DFT-HSE06 predicts that Li3Sc(BO3)2 [P1, no. 1] has a computed electronic band gap of 6.8 eV. DFT-HSE06 gives ordered Hg0.5Cd0.5Se [P-4m2, no. 115] a computed electronic band gap of 0.6 eV. DFT-HSE06 predicts that LiReN2 [P63/mmc, no. 194] has a computed electronic band gap of 0.8 eV. DFT-HSE06 predicts that scheelite-type LuVO4 [I41/a, no. 88] has a computed electronic band gap of 4.2 eV. In the lab, LuVO4 (I41/amd) shows a band gap of 3.79 eV (normal-incidence reflectance maximum). DFT-r2SCAN gives YTiNbO6 [P21/c] a computed electronic band gap of 3.5 eV. r²SCAN+rVV10 gives TaO2(OH) [Ima2, no. 46] a computed electronic band gap of 3.0 eV. As measured, TaO2(OH) (phase not stated) has an optical gap of 4.7 eV (powder, described as N-doped, UV-vis diffuse reflectance). DFT-HSE06 predicts that B2S3 [Cm, no. 8] has a computed electronic band gap of 3.5 eV. When B2S3 (phase not stated) is measured, the band gap is 3.7 eV. DFT-HSE06 predicts that Na2ThSb2 [P-3m1, no. 164] has a computed electronic band gap of 1.2 eV.